Computed values

r2SCAN with HSE06 band edges run on β-VAgO3 (Cm) finished: n-type doping limit (E_CBM − E_F) = 0.78 eV
r²SCAN run on InCuGd (P-62m), 155Gd Mössbauer effect finished: δ(Gd) relative to the SmPd3 source = 0.40 mm/s, gadolinium nuclear quadrupole coupling e²Qq = 1.65 mm/s, Gd-site V_zz = 3.74 ×10²¹ V/m², η_Q(Gd) = 0.41
r2SCAN+rVV10 run on NpCsGeI6 (C2) finished: magnetic moment = 0.44 μB/atom
r²SCAN run on Zn2SrSi2 (I4/mmm) (remark: metallic, and in good metals electrons carry most of the heat) finished: Pugh's ratio B/G = 1.50, longitudinal sound velocity = 5.32 km/s, transverse wave speed c_T = 3.16 km/s, average speed of sound = 3.50 km/s, θ_D = 391 K, minimum lattice thermal conductivity = 0.91 W m-1 K-1
r2SCAN + SOC run on ScLaTeO6 (P-31c), conduction electrons finished: thermoelectric power at 300 K and a carrier density of 1e+18 cm⁻³ = -516 μV K⁻¹, thermoelectric power at 300 K and a carrier density of 1e+19 cm⁻³ = -323 μV K⁻¹, thermoelectric power at 300 K and a carrier density of 1e+20 cm⁻³ = -167 μV K⁻¹, thermoelectric power at 300 K and a carrier density of 1e+21 cm⁻³ = -105 μV K⁻¹
r2SCAN+rVV10 run on In2Se3 (I41md) finished: C11 = 44.9 GPa, C12 = 9.6 GPa, C13 = 8.0 GPa, C33 = 31.4 GPa, C44 = 12.2 GPa, C66 = 3.0 GPa
r2SCAN+U run on V2O9P2 (Pnma) finished: absolute difference between majority- and minority-spin VBM energies = 1.16 eV, E_CBM(opposite spin) − E_CBM = 0.88 eV
PBEsol run on Sn2MgSe3 (C2/m), C2/m configuration finished: ΔE_f = -0.68 eV/atom
PBEsol run on AlCuNi2 (I4/mmm), under biaxial strain of -1% in the (001) plane finished: lowest optical phonon frequency at Γ (imaginary shown as negative) = 199.4 cm⁻¹
r²SCAN run on Sc6MgCo2 (Immm) finished: C11 = 92.5 GPa, C12 = 43.8 GPa, C13 = 62.9 GPa, C22 = 94.9 GPa, C23 = 53.2 GPa, C33 = 86.3 GPa
r²SCAN run on KLiPO3F·H2O (P21/c) finished: electron effective mass for density of states calculations = 0.55 m_0, effective density of states for electrons at T = 300 K = 1e+19 per cm³, energy distance from the lowest conduction band to the next = 0.92 eV, hole effective mass m_h* = 34 m_0, m_dh* = 21 m_0, N_v at 300 K = 2.5e+21 per cm³
r2SCAN+D4 run on CeTl2P2S7 (P21/c) finished: ΔE_f = -0.93 eV/atom
r2SCAN+rVV10 run on rhombohedral MoS2 finished: calculated rate of change of the minimum vertical gap with the natural logarithm of volume = -0.82 eV, B = 38.3 GPa [experimental value: bulk modulus 49 GPa (3-layer polytype, powder, 300 K, synchrotron X-ray diffraction)]
r2SCAN+rVV10 shifted to the HSE06 gap run on CsRb3Ag2P2 (Pm) finished: calculated optical absorption onset relative to E_g = 0.38 eV, direct optical absorption onset E_onset at 10 μm⁻¹ = 2.42 eV, direct absorption coefficient at 589 nm = 1.8 per μm, maximum theoretical PV efficiency for a 0.5-micrometer-thick absorber (direct absorption only) = 20.2 %
r²SCAN run on indium arsenide (001)/titanium interface finished: interfacial energy σ = -0.98 J/m^2
r²SCAN run on CdCoTb4 (F-43m) finished: bulk modulus B = 60 GPa